| Compound | Space group | Case | Theory | Result | observed |
|---|---|---|---|---|---|
| hcp cadmium | P6₃/mmc, No. 194 | - | PBE | ρλ along the c-axis 10.07 10⁻¹⁶ Ω m² | - |
| Li2MgTiO4 | I4/mmm | - | HSE06 | theoretical minimum direct band gap 2.94 eV | - |
| tetragonal Bi₂ScO₄I | P4/mmm, No. 123 | - | r2SCAN | net spin moment 0.00 μB per atom | - |
| rhombohedral bismuth selenide | - | 2D slab, 3 layers | r2SCAN+D3(BJ) | cleavage energy Ecl 0.32 J m⁻² | - |
| cubic YPt₂Al | Fm3̄m, No. 225 | - | PBE | volumetric mass density 11.52 g/cm³; cohesive energy of the solid 5.66 eV/atom; DOS(EF) 0.47 per eV per atom | - |
| cubic calcium hydride (CaH₂) | Fm3̄m, No. 225 | - | TASK | theoretical difference between the minimum direct gap and the fundamental gap with the TASK functional 2.47 eV | - |
| orthorhombic Ta₃O₇F | Cmmm, No. 65 | - | DD-r2SCANH with spin-orbit coupling | theoretical Eg 4.06 eV | - |
| fcc gold | - | at 4.5 GPa | MS2 | cell volume per atom 16.5 Å^3/atom | Au (Fm-3m) at ambient pressure: volume = 16.88 Å³/atom (293 K, diffraction) |
| 1T-SnSe2 | P-3m1 | sheet, 2 layers | LDA | cleavage energy Ecl 0.21 J m⁻² | - |
| KNaU2O6 | Pmc21 | - | r2SCAN+U | volumetric mass density 6.95 g/cm³; E_hull (compound itself excluded from the hull) 20 meV/atom | - |
| cubic cesium bismuthide (Cs₃Bi) | Fm3̄m, No. 225 | - | PBE | net spin moment 0.00 μB per atom | - |
| Sr2CuTeO6 | I4/m | - | r2SCAN | volumetric mass density 6.12 g/cm³; E_hull (compound itself excluded from the hull) -3 meV/atom; cohesive energy of the solid 4.71 eV/atom | - |